Simulation summary

* Mg₂Al₂S₅ in P-3m1, no. 164, Mg vacancy: HSE06 (0/2-) defect level above the top of the valence band 1.04 eV, (0/2-) defect level below the bottom of the conduction band 1.89 eV
* SiSe₂ in P-4m2, no. 115, sheet, 2L: SCAN+rVV10 cleavage energy E_cl 0.24 J/m²
* K₆U₂Mo₄O₂₁ in P-1, no. 2: r2SCAN splitting of the top two valence bands 0.12 eV
* TaNi₅ in P-62m, no. 189, lattice fixed to that of VNi₅: PBEsol lowest zone-center optical phonon frequency (negative if imaginary) 158.1 cm^-1
* Cs4PuBr6 in Cmce: r2SCAN+U barycentre of the filled part of the Br 4p band referenced to the valence band edge E_v -4.84 eV
* Ce2SnO2 in I4/mmm: r2SCAN EFG tensor eigenvalue V_zz for Sn -24.8 ×10²¹ V/m², tin electric field gradient (EFG) asymmetry parameter 0.00, EFG tensor eigenvalue V_zz for O 0.53 ×10²¹ V/m², oxygen electric field gradient (EFG) asymmetry parameter 0.00, magnitude of the O quadrupole coupling constant 0.328 MHz, highest O NQR frequency 0.099 MHz
* Ba₂NdRuO₆ in C2/m, no. 12, (001) face, outermost layer a half-occupied layer of Nd, subsurface O, from the bulk band edges: r2SCAN (remark: 4f levels left out) valence band maximum below the vacuum level 2.42 eV
* La3Pd2Ge4 in C2/m, -1% uniaxial strain along [010]: r2SCAN longest La bond length in the first coordination shell 3.398 Å, ⟨ε_⊥⟩ 0.406 %
* Mg₂CdBN₃ in P6₃/mmc, no. 194: r2SCAN bulk modulus 107 GPa
* ScAg₂ in I4/mmm, no. 139: r2SCAN Sc-projected mean phonon frequency 198 cm^-1, Ag-projected mean phonon frequency 104 cm^-1
* Sr₃LaPt₂ in C2/m, no. 12: r2SCAN electronic density of states N(E_F) with SO coupling 0.56 per eV per atom
* amorphous Si54Al24Y22 oxynitride with 5% N: r2SCAN+rVV10 (remark: a learned potential made the glass) ⟨Z*⟩ of Al 2.74 e, ⟨Z*⟩ of N -2.11 e, ⟨Z*⟩ of O -1.82 e, ⟨Z*⟩ of Si 3.18 e, ⟨Z*⟩ of Y 3.59 e
* La₃Ga₄Cl in I4/mcm, no. 140: r2SCAN electron–phonon coupling constant λ 0.32, relative contribution of the three lowest phonon branches to λ 5 %, superconducting transition temperature 0.00 K, anisotropic superconducting transition temperature 0.00 K, electronic specific heat coefficient γ including electron-phonon enhancement 7.9 mJ/(K² mol of formula units), density of states at the Fermi level for both spins 0.32 per eV per atom
* Sr₂Pt₂ZnAl in Ibam, no. 72: r2SCAN ⟨V_Bader⟩(Sr) 20.7 Å³, ⟨V_Bader⟩(Pt) 37.4 Å³, ⟨V_Bader⟩(Zn) 15.0 Å³, ⟨V_Bader⟩(Al) 7.7 Å³
* ZrFeNi4 in F-43m: r2SCAN cell volume per atom 12.5 Å³ per atom
* MoVFeAl in P4mm, no. 99: SevenNet-0 (machine-learned potential) Voigt–Reuss–Hill shear modulus 24.28 GPa, E_VRH 69.10 GPa, second-order elastic constant C11 184.9 GPa, second-order elastic constant C12 127.2 GPa, second-order elastic constant C13 130.4 GPa, second-order elastic constant C33 208.7 GPa
* RbPbP in P6₃mc, no. 186, lattice fixed to that of RbPbAs: MVS directionally averaged hole effective mass (harmonic mean) 0.627 m_0
* C13H15NO3 in P-1: HSE06 calculated bandgap 4.19 eV
* Rb4Au2IBr in P2/m: r2SCAN+rVV10 energy above the convex hull 67 meV/atom, energy of cohesion 2.72 eV/atom, mass density 4.61 g/cm^3, formation energy E_f calculated with spin–orbit coupling (SOC) -0.949 eV/atom
* HfZr₂IrAu₂In₃ in Amm2, no. 38: r2SCAN absorptive part ε_2 of the interband dielectric function averaged from 800 to 2500 nm 30
* sodalite-type Ca₄Al₆O₁₃, N substituting for O, Wyckoff position 24g (0.14, 0.14, 0.41), chemical potential limit giving the lowest defect formation energy: r2SCAN with HSE06 band edges formation energy (E_F = E_g/2) 2.33 eV
* tetradymite-type Sb2Te2Se in R-3m: B3LYP (remark: it relaxed far from the starting structure) calculated E_g^dir 1.63 eV; vs experimental value: band gap 0.34 eV (296 K, optical transmission)
* Ti₁₀Si₃Sb₃ in P-62m, no. 189, 121Sb Mössbauer spectrum: r2SCAN Sb isomer shift relative to InSb 2.20 mm/s, eQV_zz(Sb) 5.44 mm/s, EFG tensor eigenvalue V_zz for Sb 12.4 ×10²¹ V/m², antimony electric field gradient (EFG) asymmetry parameter 0.99
* Li₁₀Zn₈N₉ in P31m, no. 157: r2SCAN bulk modulus 121 GPa